Computed values

PET-OMAD-S (machine-learned potential) run on HgCd2SeTe2 (P3m1, no. 156) finished: lowest ω_opt(Γ) (< 0 if imaginary) = 21.56 cm⁻¹, average κL at 300 K = 1.193 W m⁻¹ K⁻¹, lattice thermal conductivity κ⊥ (normal to c) at 300 K = 1.322 W m⁻¹ K⁻¹, c-axis κ_lat at 300 K = 0.934 W m⁻¹ K⁻¹, κl,avg (300 K, no isotope scattering) = 1.198 W m⁻¹ K⁻¹
DFT-HSE06 run on Au-Pt-Zn compound AuPt2Zn (I-4m2, no. 119), under biaxial strain of -3% in the (001) plane finished: lowest ω_opt(Γ) (< 0 if imaginary) = 83.52 cm⁻¹
DFT-r2SCAN run on Ni-Pt compound NiPt3 (I4/mmm, no. 139), (101) slab, terminated by a half-occupied layer of Ni, with Pt beneath finished: WF = 4.9 eV
r2SCAN shifted to the HSE06 gap run on Rb2SnO2 (P212121) finished: refractive index extrapolated to infinite wavelength = 1.90, high-frequency dielectric constant = 3.62, index of refraction n for 589 nm light = 2.01, birefringence Δn at long wavelengths = 0.055, optical birefringence at 589 nm = 0.096, νd = 9.4
HSE06 with r2SCAN's spin-orbit shift run on BiTeCl/WSeS heterobilayer finished: theoretical energy gap of the bottom layer = 1.90 eV, theoretical energy gap of the top layer = 1.54 eV
r2SCAN with spin–orbit coupling run on rubidium yttrium copper sulfide RbY2CuS4 (Cmcm, no. 63), p-type transport (remark: The undoped crystal's own electrons and holes change the coefficient by 10 μV/K or more up to 10¹⁸ per cm³ at 900 K, and the second set's often at heavier doping and lower temperature too. Those values hang on the gap, and on giving electrons and holes the same relaxation time. r2SCAN usually makes a gap too narrow) finished: (PF/τ)_max (300 K, abs(S) ≥ 100 μV/K) = 6.8 ×10¹⁰ W/(m K² s)
DFT-r2SCAN run on strontium nickel antimonide SrNi5Sb3 (Cmcm, no. 63) finished: resistivity–mean free path product along the worst axis = 32.8 ×10⁻¹⁶ Ω m²
DFT-r2SCAN run on Mg-Pt-Sn compound Mg2Pt2Sn (Immm, no. 71) finished: volume per atom = 19 Å³/atom
DFT-r2SCAN run on L12 Rh3V finished: one-dimensional r.m.s. amplitude of vibration of vanadium atoms at 0 K = 0.043 Å, one-dimensional r.m.s. amplitude of vibration of rhodium atoms at 0 K = 0.032 Å
DFT-PBEsol run on Pb2HgS3 (Immm) finished: ΔEf = -0.4 eV atom⁻¹
DFT-HSE06 run on indium aluminum selenide InAlSe2 (Cm, no. 8) finished: theoretical minimum direct energy gap = 1.30 eV, bandgap calculated with spin–orbit coupling (SOC) = 1.07 eV
r2SCAN with HSE06 band edges run on orthorhombic strontium bismuth tantalate (Cmc21, no. 36), substitutional N on the O site, 8b site (0.16, 0.32, 0.48) (remark: further charges may be stable) finished: number of unpaired electrons per defect of charge +3 = 2, number of unpaired electrons per defect of charge -1 = 0.00
r2SCAN+U run on MgNiTiO(PO4)2 (Pnma), (100) surface (remark: may be polar) finished: surface energy γ = 1.1 J/m2
DFT-PBEsol run on strontium bismuth oxide SrBi2O6 (P-31m, no. 162), P = 3 GPa finished: static εr = 11
r2SCAN+rVV10 run on SrCa4Se5 (C2/m), (31-2) surface, ending in SrCa4Se5 over SrCa4Se5 finished: surface energy γ = 0.6 J/m2
HSE06+BSE run on C5H8F4N2O (C2/c, no. 15), P = 1 GPa finished: ground-state direct-exciton binding energy = 3.054 eV, n_BSE(589 nm) = 1.642
r2SCAN+rVV10 run on cesium zinc neptunium sulfide Cs2ZnNp2S6 (C2/m, no. 12) finished: effective hole mass parallel to b = 16 mₑ, hole band mass in a direction inclined at 3° to [100] = 28 mₑ
rev-vdW-DF2 run on PtTaS3Se (Pm, no. 6) finished: theoretical bandgap energy = 0.0 eV
DFT-r2SCAN run on Ba3Ag4Ge2 (C2/m) finished: shear modulus μ = 15.9 GPa, Young modulus = 42.3 GPa, ν = 0.33, D_calc = 6.21 g/cm3, bulk modulus −V(∂P/∂V) = 40.8 GPa, universal anisotropy = 0.66
r2SCAN+rVV10 run on calcium yttrium telluride CaY2Te3 (P-3m1, no. 164) finished: shear modulus μ = 25 GPa, Young modulus = 65 GPa
DFT-r2SCAN run on bismuth dioxide (Pmc21, no. 26) finished: ΔEf = -1.0 eV atom⁻¹
r2SCAN with HSE06's opening run on amorphous SiO2/largely crystalline HfO2 with an oxide layer of 75% V and 25% Nb (remark: a learned potential made the glass) finished: theoretical bandgap (slab calculation) = 3.106 eV
DFT-r2SCAN run on V-W-Rh compound V2WRh5 (Pbam, no. 55) finished: Vzz at the V nucleus = 0.37 ×10²¹ V/m², asymmetry parameter of the electric field gradient at V = 0.21, absolute value of the nuclear quadrupole coupling constant of vanadium = 0.467 MHz, position of the highest-frequency peak in the vanadium NQR spectrum = 0.100 MHz, Vzz at the W nucleus = -5.59 ×10²¹ V/m², asymmetry parameter of the electric field gradient at W = 0.95
DFT-r2SCAN run on Ti-Ta compound Ti5Ta (P-62m, no. 189) (remark: elastically unstable) finished: D_calc = 6.65 g/cm3
r2SCAN+rVV10 run on potassium tetrachlorostannate(II) (Cmmm, no. 65) finished: Vzz at the K nucleus = -0.88 ×10²¹ V/m², asymmetry parameter of the electric field gradient at K = 0.40, absolute value of the nuclear quadrupole coupling constant of potassium = 1.28 MHz, position of the highest-frequency peak in the potassium NQR spectrum = 0.656 MHz, Vzz at the Sn nucleus = 3.07 ×10²¹ V/m², asymmetry parameter of the electric field gradient at Sn = 0.56
DFT-r2SCAN run on CaK2P2O7 (P21/c, no. 14) finished: shear modulus μ = 27.0 GPa, Young modulus = 68.2 GPa, ν = 0.26, D_calc = 2.77 g/cm3, bulk modulus −V(∂P/∂V) = 45.8 GPa, universal anisotropy = 0.85
r2SCAN with spin–orbit coupling run on L12 PbPt3 (remark: The undoped crystal's own electrons and holes change the coefficient by 10 μV/K or more up to 10²¹ per cm³ at 300 K, up to 10²¹ at 600 K and up to 10²¹ at 900 K, and the second set's often at heavier doping and lower temperature too. Those values hang on the overlap, and on giving electrons and holes the same relaxation time. HSE06 gives these bands no gap) finished: relaxation-time-normalized electrical conductivity of the undoped crystal at 300 K = 56 ×10¹⁸ per Ω m s, relaxation-time-normalized electrical conductivity of the undoped crystal at 600 K = 61 ×10¹⁸ per Ω m s, relaxation-time-normalized electrical conductivity of the undoped crystal at 900 K = 70 ×10¹⁸ per Ω m s
DD-r2SCANH with spin-orbit coupling run on orthorhombic barium orthosilicate finished: DD-r2SCANH minimum direct gap minus fundamental gap = 0.00 eV
DFT-r2SCAN run on yttrium bismuth oxide Y3Bi5O4 (C2, no. 5), constrained to the Y3Sc5O4 lattice finished: lowest ω_opt(Γ) (< 0 if imaginary) = 44.65 cm⁻¹
PET-OMat-S (machine-learned potential) run on Ag-In-Ga compound AgInGa5 (P4/mmm, no. 123) (remark: doubtful: it relaxed to a cell whose proportions differ from the given one's by over 8%; without LO-TO splitting) finished: highest Γ-point phonon frequency = 148 cm⁻¹
DFT-HSE06 run on calciotantite (Ta4CaO11) finished: static εr = 37; vs experiment: static permittivity 52.3 (along c, LCR meter)
DFT-r2SCAN run on monoclinic hafnium oxide (P21/c, no. 14), complex formed by substitutional Lu on the Hf site and substitutional Si on the Hf site (remark: some electrons of Lu_Hf–Si_Hf(-2) may be the host's own; some electrons of Lu_Hf–Si_Hf(-3) may be the host's own) finished: (2-/3-) thermodynamic transition level above the valence band edge = 4.59 eV